Computed values

- hexagonal GaTe [P63/mmc]: GW (G0W0@r2SCAN) calculated minimum vertical band gap 1.663 eV [experiment: GaTe (P63/mmc): smallest direct gap = 1.45 eV (film, optical transmission)]
- β-Al2TiO5 [Cmcm]: HSE06 calculated minimum vertical band gap 4.971 eV